Q: What does r2SCAN give for intermetallic LaAu6In2 in Immm?
A: The E above hull is 109 meV per atom, the E_coh per atom is 3.65 eV per atom, the DOS at the Fermi level is 0.33 per eV per atom, the γ_bare is 7.02 mJ/(mol K²), the ρ is 12.94 g/cm3 and the heat of formation with spin-orbit effects included is -0.403 eV per atom.

Task: estimate the r2SCAN result for intermetallic Pd3Au13 in Amm2.
Answer: E above hull 6 meV per atom, E_coh per atom 3.61 eV per atom, DOS at the Fermi level 0.30 per eV per atom, γ_bare 11.4 mJ/(mol K²), ρ 17.58 g/cm3 and heat of formation with spin-orbit effects included -0.070 eV per atom

Q: What does PBEsol+DMFT give for a (100)-oriented surface of lanthanum cobalt nickel arsenide LaCoNiAs2 in I-4m2 (4.1 Å slab)?
A: The γ is 14.850 mJ/(mol K²).

Q: What does r²SCAN, quasi-harmonic to first order, at constant pressure, with the electrons' part, if any give for the yttrium tin carbide Y3SnC in Pm-3m?
A: The heat capacity at constant pressure at 300 K (r2SCAN) is 116.5 J/(mol K).

Q: What does r²SCAN+rVV10 give for ErSeI in Pmmn?
A: The Cv (T = 50 K) is 37.8 J/(mol K), the Cv (T = 100 K) is 59.7 J/(mol K), the Cv (T = 200 K) is 70.5 J/(mol K), the Cv (T = 298 K) is 72.9 J/(mol K), the Cv (T = 600 K) is 74.4 J/(mol K) and the Cv (T = 1000 K) is 74.7 J/(mol K).

Task: estimate the r2SCAN result for Nb5Si3B in P6_3/mcm.
Answer: E above hull 0.0 meV per atom, E_coh per atom 6.57 eV per atom, DOS at the Fermi level 0.46 per eV per atom, γ_bare 9.81 mJ/(mol K²) and ρ 6.99 g/cm3

Task: estimate the r2SCAN result for HfZrPd2Cu2In2 in P-4m2.
Answer: E above hull 3 meV per atom, E_coh per atom 4.61 eV per atom, DOS at the Fermi level 0.36 per eV per atom, γ_bare 6.80 mJ/(mol K²), ρ 10.27 g/cm3 and heat of formation with spin-orbit effects included -0.508 eV per atom

Q: What does r2SCAN give for intermetallic Sc5Mg4Cu in P4/mmm?
A: The E above hull is 17 meV per atom, the E_coh per atom is 3.16 eV per atom, the DOS at the Fermi level is 0.81 per eV per atom, the γ_bare is 19.1 mJ/(mol K²) and the ρ is 2.91 g/cm3.

Task: estimate the r2SCAN result for the copper gold germanide Cu5Au6Ge in Cmmm.
Answer: E above hull 56 meV per atom, E_coh per atom 3.65 eV per atom, DOS at the Fermi level 0.31 per eV per atom, γ_bare 8.8 mJ/(mol K²), ρ 14.51 g/cm3 and heat of formation with spin-orbit effects included -0.001 eV per atom

Q: What does r2SCAN give for CaNi4Si2 in I4/mcm?
A: The E above hull is 42 meV per atom, the E_coh per atom is 4.80 eV per atom, the DOS at the Fermi level is 0.44 per eV per atom, the γ_bare is 7.35 mJ/(mol K²) and the ρ is 5.90 g/cm3.

Task: estimate the r²SCAN+rVV10 result for La2TeS2 in Immm.
Answer: phonon entropy S_ph(50 K) 34.5 J/(mol K), phonon entropy S_ph(100 K) 80.5 J/(mol K), phonon entropy S_ph(200 K) 150.5 J/(mol K), phonon entropy S_ph(298 K) 196.5 J/(mol K), phonon entropy S_ph(600 K) 281.5 J/(mol K) and phonon entropy S_ph(1000 K) 344.5 J/(mol K)

Q: What does r2SCAN give for CaMgCu2Ga2 in P-3m1?
A: The E above hull is 35 meV per atom, the E_coh per atom is 3.21 eV per atom, the DOS at the Fermi level is 0.34 per eV per atom, the γ_bare is 4.86 mJ/(mol K²) and the ρ is 5.04 g/cm3.

Task: estimate the r2SCAN result for intermetallic SrLaIn4 in Imm2.
Answer: E above hull 39 meV per atom, E_coh per atom 3.16 eV per atom, DOS at the Fermi level 0.55 per eV per atom, γ_bare 7.80 mJ/(mol K²) and ρ 6.52 g/cm3

Task: estimate the PBEsol+DMFT result for SrRhIrGe2 in I-4m2 (+1% biaxial strain in the (110) plane).
Answer: γ 3.060 mJ/(mol K²)

Task: estimate the r2SCAN result for LaErO3 in Pnma.
Answer: Cv (T = 50 K) 24.5 J/(mol K), Cv (T = 100 K) 54.5 J/(mol K), Cv (T = 200 K) 89.5 J/(mol K), Cv (T = 298 K) 105.0 J/(mol K), Cv (T = 600 K) 119.0 J/(mol K) and Cv (T = 1000 K) 122.5 J/(mol K)

Q: What does r2SCAN give for Rb2LaCu3F12 in R-3m?
A: The E above hull is 33 meV per atom, the E_coh per atom is 4.22 eV per atom, the DOS at the Fermi level is 0.05 per eV per atom, the γ_bare is 2.0 mJ/(mol K²) and the ρ is 4.55 g/cm3.

Task: estimate the r2SCAN result for CrFe2Co in P4/mmm.
Answer: E above hull 224 meV per atom, E_coh per atom 4.29 eV per atom, DOS at the Fermi level 0.63 per eV per atom, γ_bare 5.92 mJ/(mol K²) and ρ 7.89 g/cm3

Q: What does r2SCAN give for the zinc aluminum chromium sulfide Zn2AlCr3S8 in R-3m?
A: The Cv (T = 50 K) is 43 J/(mol K), the Cv (T = 100 K) is 141 J/(mol K), the Cv (T = 200 K) is 262 J/(mol K), the Cv (T = 298 K) is 305 J/(mol K), the Cv (T = 600 K) is 337 J/(mol K) and the Cv (T = 1000 K) is 344 J/(mol K).

Q: What does r²SCAN+rVV10 give for amorphous Sn19.8Ga8.4In5.1Zn3.3O63.3 (remark: a learned potential made the glass)?
A: The vibrational entropy at 300 K is 2.42 k_B per atom and the ZPE is 67.5 meV per atom.

Q: What does PBEsol give for hcp Rh?
A: The entropy at 298.15 K is 32.02 J/(mol K).
Experimentally, Rh (Fm-3m) has a standard entropy of 31.5 J/(mol K) (298.15 K, evaluated compilation).

Q: What does PBEsol+DMFT give for a (10-10)-oriented surface of magnesium lanthanum palladium germanide MgLaPd2Ge2 in P-3m1 (7.5 Å slab)?
A: The γ is 7.248 mJ/(mol K²).

Q: What does PBEsol+DMFT give for intermetallic NiIn2 in I4/mcm?
A: The γ is 3.138 mJ/(mol K²).

Q: What does r²SCAN+U, quasi-harmonic to first order, at constant pressure, with the electrons' part, if any give for jacobsite (MnFe2O4)?
A: The r2SCAN+U isobaric heat capacity at 300 K is 138.6 J/(mol K).
As measured, it has a heat capacity of 149.22 J/(mol K) (298 K).

Q: What does PBEsol+DMFT give for Zr3CoZn2 in P4/mmm (remark: not the ground state)?
A: The γ is 10.746 mJ/(mol K²).

Task: estimate the r2SCAN result for Sr3Mg2Cu4 in C2/m.
Answer: E above hull 64 meV per atom, E_coh per atom 2.74 eV per atom, DOS at the Fermi level 0.50 per eV per atom, γ_bare 10.53 mJ/(mol K²) and ρ 4.21 g/cm3

Q: What does r2SCAN give for CaGeO3 wollastonite in P-1?
A: The Cv (T = 50 K) is 14.5 J/(mol K), the Cv (T = 100 K) is 41.5 J/(mol K), the Cv (T = 200 K) is 76.0 J/(mol K), the Cv (T = 298 K) is 94.0 J/(mol K), the Cv (T = 600 K) is 114.0 J/(mol K) and the Cv (T = 1000 K) is 120.5 J/(mol K).

Q: What does r2SCAN give for intermetallic YMg4Pd5 in P4/mmm?
A: The E above hull is 31 meV per atom, the E_coh per atom is 3.87 eV per atom, the DOS at the Fermi level is 0.41 per eV per atom, the γ_bare is 9.7 mJ/(mol K²) and the ρ is 7.07 g/cm3.

Task: estimate the PBEsol+DMFT result for Hf2NbS5Te in P3m1.
Answer: γ 9.099 mJ/(mol K²)

Task: estimate the r2SCAN result for the lanthanum nickel carbide LaNiC2 in Cc.
Answer: E above hull 15 meV per atom, E_coh per atom 6.28 eV per atom, DOS at the Fermi level 0.41 per eV per atom, γ_bare 3.84 mJ/(mol K²) and ρ 6.69 g/cm3
Experiment gives LaNiC2 (Amm2) a Sommerfeld coefficient of 7.72 mJ/(mol K²) (from 3.5 to 20 K, from the heat capacity, on a polycrystal).

Task: estimate the r²SCAN, harmonic, at constant volume result for the calcium cobalt carbide CaCoC in P2_1/c.
Answer: harmonic vibrational heat capacity at 298 K calculated with r2SCAN 60.0 J/(mol K)

Task: estimate the r²SCAN+rVV10, harmonic result for Ba3V2O8 in R-3m.
Answer: r²SCAN maximum phonon frequency ω_max 938 cm⁻¹, lattice vibrational entropy (r2SCAN, T = 298 K) 330 J/(mol K), most negative vibrational frequency with the r2SCAN meta-GGA (0 if all frequencies are real) 0 cm⁻¹ and harmonic volumetric heat capacity at 298 K (dispersion-corrected r2SCAN) 2.066 MJ/(m³·K)

Task: estimate the r2SCAN result for Ta4As3P5 in P1.
Answer: isotropically averaged linear thermal expansion coefficient (TEC) at 300 K 5.851 ×10⁻⁶ K⁻¹, Gruneisen gamma at 300 K 1.270, C_p(300 K) 268.7 J/(mol K) and entropy at 298.15 K 306.1 J/(mol K)